Simulation summary

According to r2SCAN, MgCu$_2$O$_4$ (P3m1, No. 156) has a magnetisation of 0.44 T and a spin polarisation at Fermi level of 100 %.

According to r²SCAN+rVV10, C$_{22}$H$_8$F$_{14}$N$_2$O$_4$ (P$\bar{1}$, No. 2) has a mean Bader charge (C) of 0.70 e, a mean Bader charge (H) of 0.13 e, a mean Bader charge (O) of -1.18 e, a mean Bader charge (N) of -1.25 e and a mean Bader charge (F) of -0.66 e.

According to r²SCAN+rVV10, C$_6$H$_{12}$Cl$_2$GeSe$_2$ (Cmc2$_1$, No. 36) has a mean electron mass of 1.40 electron masses.

At the r²SCAN+rVV10 level, the cubic SrF$_2$(111)/tetragonal Zn$_3$P$_2$(101) interface, fit 2 shows a work of separation of 0.712 J/m², a shortest distance across of 2.08 Å and an interface dipole of -1.16 eV.

According to r²SCAN+rVV10, C$_8$H$_2$I$_3$NO$_4$Pb (P3$_1$, No. 144) has an electron density of states mass of 1.9 m_e, an effective density of conduction states at 300 K of 6.6e+19 per cm³, a distance to the next conduction band of 0.00 eV, a hole mass of 2.6 m_e, a hole density of states mass of 2.2 m_e and an effective density of valence states at 300 K of 8.4e+19 per cm³.

At the r2SCAN level, SrMgTiPt2 (I-4m2) shows an electrons per atom (filled shells, Ti 3d) of 2.9, a band centre from the Fermi level (filled shells, Ti 3d) of -2.18 eV, an electrons per atom (filled shells, Pt 5d) of 9.2 and a band centre from the Fermi level (filled shells, Pt 5d) of -3.79 eV.

According to r²SCAN with spin–orbit coupling, InFe$_4$Ta (F$\bar{4}$3m, No. 216) has a spin magnetisation of 1.14 T.

At the r²SCAN+U+rVV10 level, Ta2MoO7 (P1) shows a density of 8.02 g/cm³ and an energy above competing phases of 33 meV/atom.

According to r²SCAN+U, FeO (C2/c, No. 15) (T = 600 K) has a cubic forces at classical thermal displacements percent of harmonic of 29, a four phonon percent of heat carrying phonons scattering of 14 and a tunnelling percent of conductivity of 11.

At the r2SCAN level, Hf6PtIn2 (P-62m) shows a shear modulus of 63.6 GPa, a Young's modulus of 163 GPa, a Poisson ratio of 0.28, a density of 12.9 g/cm³, a hydrostatic bulk modulus of 125 GPa and a universal anisotropy index of 0.26.

According to the RPA on the volume (on r²SCAN's orbitals), Sc5WRu6 (Cmmm) has a volume by the RPA of 16.00 Å³ per atom.

At the r²SCAN with spin–orbit coupling level, Ca2AuN (Cmcm) (remark: The undoped crystal's own electrons and holes change the coefficient by 10 μV/K or more up to 10²⁰ per cm³ at 300 K, up to 10²⁰ at 600 K and up to 10²¹ at 900 K, and the second set's often at heavier doping and lower temperature too. Those values, of which some even have their sign reversed, hang on the overlap, and on giving electrons and holes the same relaxation time. r2SCAN can close a real gap. HSE06 gives these bands no gap) shows a undoped conductivity over relaxation time (300 K) of 27 ×10¹⁸ per Ω m s, a undoped conductivity over relaxation time (600 K) of 39 ×10¹⁸ per Ω m s and a undoped conductivity over relaxation time (900 K) of 51 ×10¹⁸ per Ω m s.

According to r2SCAN, Cu$_9$PtPd$_2$ (P4/mmm, No. 123) has a shear modulus of 55.4 GPa, a Young's modulus of 150 GPa, a Poisson ratio of 0.36, a density of 10.9 g/cm³, a hydrostatic bulk modulus of 175 GPa and a universal anisotropy index of 1.3.

According to r²SCAN+U, CoAg$_2$TlF$_8$ (P2/m, No. 10) has a net moment of 0.0 μB per atom.

At the r2SCAN level, Al$_4$PtRhSr$_2$ (Amm2, No. 38) shows a mean Bader basin volume (Sr) of 20.5 Å³, a mean Bader basin volume (Rh) of 36.9 Å³, a mean Bader basin volume (Pt) of 39.4 Å³ and a mean Bader basin volume (Al) of 15.2 Å³.

At the r²SCAN+rVV10 level, the (001) Na(CH$_4$ON$_2$)Cl·H$_2$O surface (C2, No. 5) (top layer H$_2$Cl, then N, from the bulk band edges) shows a surface ionization energy of 6.8 eV.

At the r²SCAN and r²SCAN+rVV10 level, NbCu$_3$Te$_3$S (R3m, No. 160) (remark: signs depend on the cell's orientation) shows an ions' part of the Pockels coefficient (r22) of 0.26 pm/V, an ions' part of the Pockels coefficient (r33) of -0.31 pm/V, an ions' part of the Pockels coefficient (r51) of 0.02 pm/V and an ions' part of the Pockels coefficient (r13) of 0.38 pm/V.

According to r²SCAN+U, MoBaO$_3$ (C222$_1$, No. 20) (remark: without LO-TO splitting) has a top optical phonon of 710 cm⁻¹.

At the DD-RSH-CAM level, a missing S atom in In$_3$BiS$_4$ (Cc, No. 9) (Wyckoff position 4a (0.37, 0.22, 0.07)) (remark: further charges may be stable) shows a transition level above valence band (+2/0) of 1.03 eV and a transition level below conduction band (+2/0) of 0.24 eV.

At the r2SCAN level, NaGaO2 (Pna21) shows a bulk modulus of 82 GPa.

According to r2SCAN, Pt$_4$PdSr$_2$Ge$_3$ (P$\bar{4}$m2, No. 115) (remark: metallic, and in good metals electrons carry most of the heat) has a bulk over shear modulus of 6.99, a longitudinal sound speed of 3.53 km/s, a transverse sound speed of 1.22 km/s, a mean sound speed of 1.39 km/s, a Debye temperature of 153 K and a minimum lattice thermal conductivity of 0.46 W/(m K).

At the HSE06 level, TlKCs$_2$Cl$_4$ (P2/m, No. 10) shows a computed least direct gap of 4.99 eV, a computed band gap with spin-orbit coupling of 4.63 eV and a computed least direct gap with spin-orbit coupling of 4.77 eV.

When CdO2H2 (P-3m1) is measured, the band gap is 4.45 eV (nanostructure, 40 nm, optical absorption). At the HSE06 level, CdO$_2$H$_2$ (P$\bar{3}$m1, No. 164) shows a computed band gap of 3.4 eV.

According to r2SCAN, In$_3$Ir$_2$ZrHf$_2$ (Amm2, No. 38) has a volume of 20 Å³ per atom.